Computed values

meisserite (Na₅UO₂(HSO₄)(SO₄)₃·H₂O) by r2SCAN meta-GGA => energy separation ΔE to the next valence band 0.01 eV
cubic Mn₂RhZn in F-43m by r2SCAN meta-GGA => ε″ (interband, 0.5 eV) 42, ε″ (interband, 0.75 eV) 42, ε″ (interband, 1 eV) 31, ε″ (interband, 1.25 eV) 27, ε″ (interband, 1.5 eV) 25, ε″ (interband, 2 eV) 21
monoclinic V₂O₃(SeO₃)₂ in P2₁/c, Li in an interstitial position by r2SCAN+rVV10 with HSE06 band edges (remark: further charges may be stable) => unpaired electron number in the q = +1 state 0.00, unpaired electron number in the q = 0 state 1
tetragonal Hf₂MoRu in P4/mmm by r2SCAN meta-GGA => abs. cross section per particle volume (small sphere in water, 400–700 nm) 13 μm²/μm³, abs. cross section per particle volume (small sphere in water, 700–1350 nm) 6.6 μm²/μm³
orthorhombic VFeRhPt in Pmmm by r2SCAN meta-GGA => DOS at E_F with SOC 0.48 per eV per atom, cohesive energy E_c including the spin-orbit interaction 5.39 eV per atom
HgGaCl3 in P21 by r2SCAN+rVV10 => electric field gradient (EFG) V_zz at gallium nuclei 7.09 ×10²¹ V/m², EFG asymmetry parameter η at the Ga site 0.63, absolute value of the nuclear quadrupole coupling constant of gallium 29.3 MHz, max. NQR freq. (Ga) 15.6 MHz
MnAgZn3 in Cmcm by r2SCAN meta-GGA => nearest-neighbour Zn–Zn distance 2.43 Å, minimum silver–zinc bond distance d_min 2.69 Å, nearest-neighbour Mn–Mn distance 2.80 Å
monoclinic Ra₄SiI₄ in C2/m by r2SCAN+rVV10 => electric field gradient (EFG) V_zz at silicon nuclei -0.80 ×10²¹ V/m², EFG asymmetry parameter η at the Si site 0.32
Cmcm ScSi (111) contact to P4₂/nmc HfO₂ (100) by r2SCAN+rVV10 with HSE06 band edges (remark: this method failed a lab check: a barrier's change between two metals on one substrate) => n-type Schottky barrier height 2.35 eV, p-type Schottky barrier height 3.96 eV
monoclinic Pt₃SnSeS₇ in Cm, neutral Pt vacancy (site 1 of 3), cell size N_atoms = 24 by HSE06+D3(BJ) => calculated largest eigenvalue gap in the neighborhood of the Fermi level 1.334 eV, calculated electronic gap between occupied and empty levels 1.334 eV
MgSc3O in Pm-3m, +4.5% shear strain between [110] and [001] by DFT (PBEsol) => minimum optical phonon frequency ω_min at the Γ point (imaginary modes negative) 194.2 1/cm
Y3Sc2GaN6 in Cmmm by DFT-LDA => calculated lowest direct band-gap energy E_dir 0.431 eV
Te₂As₂S, ultrathin sheet, bilayer, parallel stacking, Te over As by rVV10 => electron affinity χ 4.36 eV
orthorhombic cesium strontium bromide in Pnma by an estimate of Ce³⁺'s light (PBEsol ΔSCF and a learned potential's force constants, scaled to measurement) => predicted energy of the 5d–4f luminescence of Ce³⁺ 3.54 eV
rhombohedral EuGa₂I₆ in R3 by HSE06 hybrid DFT => calculated smallest direct gap 3.05 eV, bandgap calculated with spin–orbit coupling (SOC) 2.73 eV
HfSnSe2Te2 in P-3m1 by rev-vdW-DF2 => minimum optical phonon frequency ω_min at the Γ point (imaginary modes negative) 19.93 1/cm
monoclinic C₄H₁₂Cl₄S₂Sn in P2₁/c by r2SCAN+rVV10 => number of electrons in occupied 5s states per Sn atom 1.1, occupied Sn 5s band centre relative to the VBM -7.58 eV, number of electrons in occupied 5p states per Sn atom 1.8, number of electrons in occupied 2p states per C atom 3.4, number of electrons in occupied 1s states per H atom 0.6, occupied H 1s band centre relative to the VBM -4.57 eV
BaCa2Bi2O7 in I4/mmm by r2SCAN meta-GGA => color coordinate L* 37, a* coordinate in CIELAB color space -2, b* value -10, CIELAB chroma C* 10
rhombohedral iron(III) selenate in R-3, 300 K by r2SCAN+U => lattice contribution to the thermal conductivity along a within one grain of size 100 nm 1.2 W m-1 K-1, grain-interior phonon thermal conductivity parallel to b at 100 nm grain size 1.2 W m-1 K-1, κ_L along c in a single 100 nm grain 1.1 W m-1 K-1
rhombohedral LaAlO3 in R-3c, Hf on Al's site by HSE06 hybrid DFT => M_tot (q = +1) 0 μ_B
triclinic SrBi₅O₉ in P1 by r2SCAN+rVV10 (remark: without LO-TO splitting) => top zone-centre optical mode 655 1/cm
GeAsSe in Pnna, P on Se's site, in the growth that favours it most by r2SCAN+rVV10 with HSE06 band edges => formation energy with the Fermi level at midgap 0.99 eV
amorphous Al₂₅Hf₁₂.₅O₆₂.₅, Na in an interstitial position, site-to-site average by HSE06 hybrid DFT (remark: this method missed its lab check; a learned potential made the glass; only 3 of 6 sites gave a value) => vertical defect level above E_v, charge state 0 to +1 3.43 eV, vertical charge transition level below the CBM, charge 0 to +1 2.36 eV
rhombohedral TiVSnS₆ in R3 by BEEF-vdW => calculated bandgap energy 0.00 eV